crystal; space group; case; theory; remark; result; expt.
Ca2Ge7O16; P-4b2; -; DD-r²SCANH with spin-orbit coupling; -; theoretical band gap 6.73 eV; optical gap 5.5 eV (powder, diffuse reflectance)
Al3InP2As2; P3m1; neutral antisite Al on the In sublattice, relative to the pure elements, supercell of 72 atoms; r2SCAN; -; defect formation energy -0.81 eV; -
NiErSi3; Cmmm; -; r2SCAN; -; "elastic stiffness constant C11 255 GPa; elastic stiffness constant C12 80.9 GPa; elastic stiffness constant C13 55.3 GPa; elastic stiffness constant C22 326 GPa; elastic stiffness constant C23 65.6 GPa; elastic stiffness constant C33 226 GPa"; -
Ga4SrSe7; Pc; -; HSE06; -; theoretical minimum direct band gap 2.63 eV; -
GaPtPdNi; F-43m; -; r2SCAN; -; "intraband plasma frequency 3.91 eV; root mean square (RMS) electron velocity on the Fermi surface 3.64 ×10⁵ m/s; λ × ρ_0 12.9 ×10⁻¹⁶ Ω m²"; -
Zn2SnSeS2; C2/m; lattice parameters set to SnNi2SeS2 values; r²SCAN+rVV10; -; theoretical band gap 0.00 eV; -
AlB2-type ScB2; -; -; r2SCAN; -; "shear elastic modulus 204 GPa; E-modulus 455 GPa; lateral contraction ratio ν 0.11; density ρ 3.67 g cm⁻³; bulk modulus (K) 195 GPa; universal anisotropic index 0.08"; Young's modulus 480 GPa (experiment quoted from Levchenko et al.), density 3.67 g/cm³ (hexagonal, theoretical density), bulk modulus 196 GPa (powder, high-pressure X-ray diffraction)
Ni2PuSi2; I4/mmm; -; PBEsol; -; V/N 14.5 Å^3/atom; -
Ga3Th4La3; P6_3mc; -; r2SCAN; -; enthalpy of formation -0.35 eV/atom; -
SrCaMg4As2P2; Cmmm; -; r²SCAN50; -; theoretical band gap 2.89 eV; -
Nb2CaF12; C2; -; r²SCAN+rVV10 and r²SCAN; signs depend on the cell's orientation; "piezoelectric stress constant (e34) -0.01 C/m²; piezoelectric stress constant (e36) 0.01 C/m²"; -
SnIn5Sb3Te; P1; neutral In vacancy (site 3 of 5), relative to the pure elements, supercell of 30 atoms; SevenNet-l3i5 (machine-learned potential); -; defect formation energy 1.02 eV; -